Computed values

At the r2SCAN+U level, CaMoTeO<sub>6</sub> [P-42<sub>1</sub>m, tetragonal] shows a formation energy of -2.10 eV/atom.

According to hybrid DFT (HSE06), B<sub>2</sub>TeSe<sub>4</sub> [I4/m, tetragonal] has a calculated band gap of 1.77 eV.

At the GFN1-xTB (tight binding) level, indium phosphide (-1% (001) biaxial strain) shows a volume of 26.5 Å³/atom. Experimentally, unstrained InP (F-43m) has a volume of 25.41 Å³/atom (diffraction).

According to DFT (r2SCAN), Sr<sub>3</sub>Cu<sub>2</sub>Fe<sub>2</sub>O<sub>5</sub>Se<sub>2</sub> [I4/mmm, tetragonal] has a gain of the lowest order found, collinear or not, over the try's own of 0.0 meV per magnetic atom, a gain of a non-collinear order with the crystal held of 0.0 meV per magnetic atom, a gain of a non-collinear order over the lowest collinear one of 0.0 meV per magnetic atom, a gain of a non-coplanar order over the lowest flat or collinear one of 0.0 meV per magnetic atom, a lead of the lowest order, collinear or not, over parallel spins of 367 meV per magnetic atom and a magnetisation with spins free to turn of 0.00 T.

According to DFT (r2SCAN), the MnFe<sub>2</sub>Co (1 1 0) surface [P4mm, tetragonal] (7.9 Å thin film) has a density of states within about 0.2 eV of the Fermi level of 0.852 states/eV per atom, a spin polarisation near the Fermi level of -42.37 % and a largest spin moment on one atom of 3.537 μB.

At the hybrid DFT (HSE06) level, SrAlSiH [P3m1, trigonal] shows a calculated band gap of 1.15 eV. In the lab, SrAlSiH (P3m1) shows a band gap of 0.63 eV (powder, optical absorption).

At the r2SCAN+rVV10 level, MgSnGeTe<sub>3</sub> [P3m1, trigonal] (remark: without LO-TO splitting) shows a highest zone-center phonon frequency of 210 cm-1.

At the DFT (r2SCAN) level, CaLuMnGe<sub>2</sub> [Cmcm, orthorhombic] shows a density of 6.52 g/cm³, an energy above competing phases of 67 meV/atom, a cohesive energy of 4.14 eV/atom and a states at Fermi level of 0.37 per eV per atom.

According to DFT (PBEsol), aluminum diboride [P6/mmm, hexagonal] has a phonon-limited resistivity at 300 K of 3.7 μΩ cm.

At the DFT (r2SCAN) level, B1 zirconium nitride (under uniaxial strain of +0.5% in the [110] direction) shows a density of states within about 0.2 eV of the Fermi level of 0.325 states/eV per atom, a mean Fermi velocity of 10.42 10⁵ m/s, a Drude plasma energy (mean over directions) of 8.878 eV, a resistivity times mean free path, ρλ (mean over directions) of 6.710 10⁻¹⁶ Ω m², an energy relative to the unstrained cell of 0.302 meV/atom and a uniaxial stress, positive in tension of 1.662 GPa. As measured, ZrN (Fm-3m) has a plasma energy of 8.07 eV (film, 295 K, Drude-Lorentz fit to published optical spectra).

At the DFT (PBEsol) level, ReBe4Si [F-43m] shows a resistivity at 300 K of a square wire 8 nm wide of 36.6 μΩ cm.

According to a learned potential, quasi-harmonic to first order, on a structure that the potential relaxed and DFT didn't, Hf<sub>2</sub>Zr<sub>3</sub>Ir<sub>3</sub>N [P6<sub>3</sub>/mcm, hexagonal] has a mean linear thermal expansion at 300 K by a learned potential of 7.8 10⁻⁶/K, a mean linear thermal expansion from 300 to 1000 K by a learned potential of 8.2 10⁻⁶/K, a mean Grüneisen parameter at 300 K by a learned potential of 2.05, a thermal pressure coefficient at 300 K by a learned potential of 4.67 MPa/K, a thermal expansion along a at 300 K by a learned potential of 6.3 10⁻⁶/K and a thermal expansion along b at 300 K by a learned potential of 6.3 10⁻⁶/K.

According to DFT (r2SCAN), K<sub>3</sub>TlO<sub>3</sub> [P2<sub>1</sub>/c, monoclinic] has a volume of 19.8 Å³/atom.

According to r2SCAN+U, Na<sub>2</sub>FeRhO<sub>4</sub> [R-3m, rhombohedral] has a density of 5.21 g/cm³ and an energy above competing phases of 4 meV/atom.

At the DFT (PBEsol) level, Ba2MgWS6 [Fm-3m] shows a bulk modulus of 68 GPa.

At the DFT (r2SCAN) level, Y<sub>2</sub>FeN<sub>3</sub> [Immm, orthorhombic] shows a hole mass in the heaviest direction of 1.58 mₑ, a holes' distance to the next band at their edge of 0.16 eV, an electrons' least distance to the next band, among the states near their edge of 0.09 eV and a holes' least distance to the next band, among the states near their edge of 0.05 eV.